Mobile holes (h⁺) in Sr2YTaO6 (strontium yttrium tantalate) (space group I4/m, No. 87) was studied in r2SCAN + spin-orbit coupling, where its Seebeck coefficient at 600 K and a carrier concentration of 1e+18 cm⁻³ equals 877 uV/K, its Seebeck coefficient at 600 K and a carrier concentration of 1e+19 cm⁻³ equals 678 uV/K, its Seebeck coefficient at 600 K and a carrier concentration of 1e+20 cm⁻³ equals 480 uV/K and its Seebeck coefficient at 600 K and a carrier concentration of 1e+21 cm⁻³ equals 281 uV/K. Cl2 Ni1 Se2 W1 (space group P3m1, No. 156) was studied in r2SCAN+rVV10, where its ρ equals 6.46 g/cm^3, its energy relative to competing phases equals 14 meV atom⁻¹ and its energy of cohesion equals 4.41 eV per atom. Within LDA, CdZnTe2 (space group P-4m2) is found to have a computed E_g (direct) of 0.563 eV. Within B3PW91, Pb3 S2 Te1 (space group Immm, No. 71) is found to have a computed E_g (direct) of 1.098 eV. Al4 Ba7 Sb9 (space group Pmmn, No. 59) was studied in r2SCAN+rVV10, where its V/N equals 35.3 Å^3/atom. Within r2SCAN+rVV10, Pa1 Rb1 S4 Sn1 (space group Imma, No. 74) is found to have a b-axis hole mass m_h,b of 0.48 m_e, a m*_h,∥c of 0.90 m_e and a m_h* (∥ a) of 1.0 m_e. Within r2SCAN, the (001) facet of Gd2 Hf1 O5 (space group Cmcm, No. 63) (Gd-terminated, with O beneath) is found to have a computed E_gap at the surface of 3.06 eV. The random-alloy phase of Zn0.375Mg0.625GeP2 (space group I-42d, No. 122) was studied in HSE06, where its E_g to the CB edge at the BZ-boundary k-point (0.5, 0.5, 0) equals 2.26 eV. N_{O} in Mg2 Mo3 O8 (space group P63mc, No. 186) (Wyckoff site 2a, x = 0, y = 0, z = 0.05) was studied in HSE06, where its (0/1+) level relative to the valence band maximum equals 0.86 eV, its (0/1+) level's depth below the conduction band minimum equals 2.12 eV, its (1-/0) level relative to the valence band maximum equals 1.45 eV and its (1-/0) level's depth below the conduction band minimum equals 1.53 eV. Al3NbO6 (space group P1) was studied in r2SCAN, where its ρ equals 4.73 g/cm^3, its energy relative to competing phases equals 95 meV atom⁻¹ and its energy of cohesion equals 6.46 eV per atom. Na4NpO4(OH)3·2H2O (space group P-1, No. 2) was studied in r2SCAN, where its enthalpy of formation equals -1.69 eV per atom. Within r2SCAN + spin-orbit coupling, electrons in half-Heusler TiRhSb (space group F-43m) (remark: The undoped crystal's own electrons and holes change the coefficient by 10 μV/K or more up to 10¹⁹ per cm³ at 900 K, and the second set's often at heavier doping and lower temperature too. Those values hang on the gap, and on giving electrons and holes the same relaxation time) is found to have a Seebeck coefficient at 600 K and a carrier concentration of 1e+18 cm⁻³ of -661 uV/K, a Seebeck coefficient at 600 K and a carrier concentration of 1e+19 cm⁻³ of -466 uV/K, a Seebeck coefficient at 600 K and a carrier concentration of 1e+20 cm⁻³ of -275 uV/K and a Seebeck coefficient at 600 K and a carrier concentration of 1e+21 cm⁻³ of -138 uV/K. Within r2SCAN+rVV10, Ca1 Sr3 Te8 Y3 (space group R-3m, No. 166) is found to have an yttrium 4d occupation number per atom of 1.9, a tellurium 5s occupation number per atom of 1.8, an occupied Te 5s band centre relative to E_F of -11.83 eV, a tellurium 5p occupation number per atom of 5.0 and an occupied Te 5p band centre relative to E_F of -3.45 eV. Within HSE06 + spin-orbit coupling, conduction electrons in Ag2 Sr1 Te2 (space group P-3m1, No. 164) is found to have a maximum power factor per unit relaxation time (PF/τ) for Seebeck magnitudes ≥ 100 μV/K at 900 K of 7.4 ×10¹⁰ W/(m K² s). Within r2SCAN shifted to the HSE06 gap + spin-orbit coupling, Bi2 Ca2 O1 Ra2 (space group I4/mmm, No. 139) is found to have a computed onset energy in excess of the band gap E_g of 0.01 eV, a lowest photon energy with direct absorption coefficient α_dir ≥ 10 μm⁻¹ of 1.97 eV, an α at 589 nm (direct transitions only) of 12 per μm and an ideal PCE at 0.5 μm absorber thickness (direct transitions only) of 6.3 %. Ca2 Pd5 Sn1 (space group I4mm, No. 107) was studied in r2SCAN, where its V/N equals 18.0 Å^3/atom. Al3 Cu1 La1 (space group I-4m2, No. 119) was studied in r2SCAN, where its unscreened free-electron (Drude) plasma energy equals 4.27 eV, its minimum Drude plasma frequency over polarization directions equals 3.65 eV, its lowest plasmon excitation energy equals 13.58 eV, its opaque-surface solar absorptance α_sol equals 42 %, its visible transmittance T_vis at a film thickness of 10 nm equals 18 % and its energy width ΔE of the hyperbolic window equals 0.00 eV. Within r2SCAN, Au1 Fe1 Sb4 (space group P2/m, No. 10) is found to have a C44 of 35.4 GPa, a C55 of 56.5 GPa, a C66 of 46.5 GPa, a C15 of 0.8 GPa, a C25 of 7.3 GPa and a C35 of 4.6 GPa. TlInSe2O6F2 (space group Pm) was studied in HSE06, where its computed energy gap equals 3.11 eV. Cd3 Pt1 (space group Pmmm, No. 47) (constrained to the PtAu3 lattice) was studied in r2SCAN, where its room-temperature resistivity equals 4.5 μΩ·cm. MgWO4 (magnesium tungsten oxide) (space group Pbcn, No. 60) was studied in r2SCAN, where its G equals 68.4 GPa, its Young's modulus equals 173 GPa, its Poisson's coefficient ν equals 0.27, its ρ equals 6.75 g/cm^3, its bulk modulus (K) equals 124 GPa and its universal anisotropy index (5G_V/G_R + K_V/K_R − 6) equals 0.21. In experiments on MgWO4 (P2/c), the density is 6.89 g/cm³. In experiments on MgWO4 (wolframite, P2/c), the bulk modulus is 160 GPa (powder, high-pressure x-ray diffraction). S1 Se5 Sr6 (space group C2/m, No. 12) was studied in r2SCAN+rVV10, where its E_hull equals 4 meV atom⁻¹, its energy of cohesion equals 4.75 eV per atom and its ρ equals 4.41 g/cm^3. Within r2SCAN, Ag6 Mg5 Zr1 (space group Immm, No. 71) is found to have a V/N of 18.5 Å^3/atom. Within r2SCAN+rVV10, Ama2 Sr2SnS4(100)/Fm-3m LiCl(100) is found to have an interface separation energy of 0.34 J/m², a d_min (film–substrate) of 2.44 Å and an interface dipole potential step ΔV of -0.43 eV.